{"formula": "LiNaO4Rb2Zn2", "sg": "Cm, #8", "xc": "MACE-MPA-0 (machine-learned potential)", "bulk modulus K [GPa]": 39}
{"formula": "La2Ni3Si4Zn", "sg": "P-4m2, #115", "xc": "DFT-r2SCAN", "R(450 nm) [%]": 46, "R(550 nm) [%]": 43, "R(633 nm) [%]": 46, "R(650 nm) [%]": 47}
{"formula": "Ca3TiO4", "sg": "P-1", "xc": "r2SCAN+U", "remark": "the magnetic order is undecided", "net spin moment [μB/atom]": 0.1}
{"formula": "Au3La2Si4Zn", "sg": "P-4m2, #115", "xc": "DFT-r2SCAN", "calculated E_gap with SO coupling [eV]": 0.00}
{"formula": "Al4La3Rh2", "sg": "C2/m, #12", "xc": "DFT-r2SCAN", "bulk modulus K [GPa]": 72}
{"formula": "half-Heusler IrSbZr", "case": "-3.6% biaxial strain parallel to (001)", "xc": "DFT-r2SCAN", "energy difference ΔE with respect to the unstrained lattice [meV atom⁻¹]": 50.04, "average in-plane normal stress (+ tensile, − compressive) [GPa]": -10.84}
{"formula": "Ga4GePb4S12", "sg": "P-421c, #114", "xc": "HSE06, corrected for spin-orbit coupling", "calculated min. direct gap [eV]": 3.03, "experiment": "band gap 2.35 eV (optical spectrum)"}
{"formula": "C5H5NTe3", "sg": "P-1, #2", "case": "+2.4% biaxial strain parallel to (001)", "xc": "r2SCAN+D3(BJ)", "cell volume per atom [A^3/atom]": 15}
{"formula": "L12 AlNi3", "case": "point defect Pb_Ni, 4.17% Pb doping", "xc": "SCAN+rVV10", "density of states within about 0.4 eV of the Fermi energy [states/eV per atom]": 0.612, "spin polarization P close to the Fermi level [%]": -34.46, "cell spin magnetic moment [Bohr magnetons]": 4.119, "largest atomic spin magnetic moment [Bohr magnetons]": 0.377}
{"formula": "monoclinic Ge2In2O7", "case": "sheared by +4.5% between the [001] and [010] axes", "xc": "r2SCAN+D3(BJ)", "remark": "doubtful", "hole effective mass (harmonic mean over directions) [m_e]": 1.361}
{"formula": "AlCu4Sc5", "sg": "P4/mmm, #123", "case": "+4.5% uniaxial strain parallel to [100]", "xc": "DFT-HSE06", "calculated E_gap [eV]": 0.0}
{"formula": "C6H8O4Zn", "sg": "P-1, #2", "xc": "r2SCAN+rVV10", "average Bader volume per Zn atom [Å³]": 11.0, "average Bader volume per H atom [Å³]": 6.7, "average Bader volume per C atom [Å³]": 7.0, "average Bader volume per O atom [Å³]": 16.0}
{"formula": "I6InNpTl2", "sg": "R3, #146", "xc": "r2SCAN+U", "energy above the hull (EAH) [meV atom⁻¹]": 23, "calculated density [g cm⁻³]": 5.24}
{"formula": "MoP/6H-SiC(0001) Schottky contact", "xc": "r2SCAN with HSE06 band edges", "remark": "this method failed its lab check", "n-type Schottky barrier [eV]": 0.12, "p-type Schottky barrier [eV]": 2.79}
{"formula": "La6Ni6P17", "sg": "I-43m", "xc": "DFT-r2SCAN", "lanthanum phonon band centre [cm-1]": 104, "nickel phonon band centre [cm-1]": 208, "phosphorus phonon band centre [cm-1]": 298}
{"formula": "Ge2Mn6Sn4Y", "sg": "P6/mmm, #191", "xc": "DFT-r2SCAN", "stiffness matrix element C11 [GPa]": 127, "stiffness matrix element C12 [GPa]": 16.3, "stiffness matrix element C13 [GPa]": 33.8, "stiffness matrix element C33 [GPa]": 188, "stiffness matrix element C44 [GPa]": 53.3}